DFT results

Cs2KYbBr6 (Fm-3m) by r2SCAN+rVV10 shifted to the HSE06 gap => photon energy at which the direct absorption coefficient reaches 10 μm⁻¹ 3.36 eV, direct optical absorption coefficient α at λ = 589 nm 0.00 per μm, ideal solar cell efficiency for a 0.5 μm thick absorber with direct absorption only 6.0 %
C20H36I2N4NiO2 (P-1) by r2SCAN+rVV10 => elastic constant C44 6.1 GPa, elastic constant C55 5.4 GPa, elastic constant C66 5.2 GPa, elastic constant C14 -1.3 GPa, elastic constant C15 0.3 GPa, elastic constant C16 -3.6 GPa
rock-salt LaS (Fm-3m) by SCAN => formation enthalpy -2.43 eV/atom [expt.: formation enthalpy = -456 kJ/mol (298 K)]
Ti2W2Rh (I4/mmm) by r2SCAN => ρλ along the worst axis 57.4 ×10⁻¹⁶ Ω m²
VCrIr6 (P-6m2) by r2SCAN => bulk modulus B 328 GPa
CsGaCl4 (Pnma) by r2SCAN+rVV10 => modulus of rigidity 4.2 GPa, Young modulus 11.3 GPa, Poisson's ratio 0.36, volumetric mass density 3.04 g/cm^3, bulk modulus 13.3 GPa, A_U 2.7
amorphous Ge5Te89Se6 by r2SCAN+rVV10 (remark: a learned potential made the glass; its conductivities tend to be high) => Cahill–Pohl κ_min at 300 K 0.22 W/(m·K), Cahill-Pohl minimum thermal conductivity at high temperature 0.22 W/(m·K), longitudinal acoustic velocity 2.11 km s⁻¹, transverse sound velocity 1.12 km s⁻¹
La3Au3Bi4(100) (I-43d) by r2SCAN => surface formation energy 0.88 J/m2
Ba3Sr3As2P4 (P-62m) by r2SCAN+rVV10 => 3p orbital population per P atom (occupied states) 4.5, centre of gravity of the occupied P 3p states with respect to the top of the valence band -1.91 eV
SrAgCuSi2 (I-4m2), Zn substituting for Si, 1-in-10 replacement by HSE06 => substitution energy E_sub 0.47 eV
tetragonal TlInSe2 (I4/mcm) by r2SCAN+D3 => elastic stiffness c33 84.3 GPa, elastic stiffness c44 13.7 GPa, elastic stiffness c66 12.7 GPa [expt.: C33 = 83.54 GPa (single crystal, ultrasonic pulse-echo overlap), C44 = 11.88 GPa (single crystal, ultrasonic pulse-echo overlap), C66 = 11.24 GPa (single crystal, ultrasonic pulse-echo overlap)]
Lu2FeAl4Ge2 (I4/mmm) by r2SCAN => DOS at the Fermi level 0.37 per eV per atom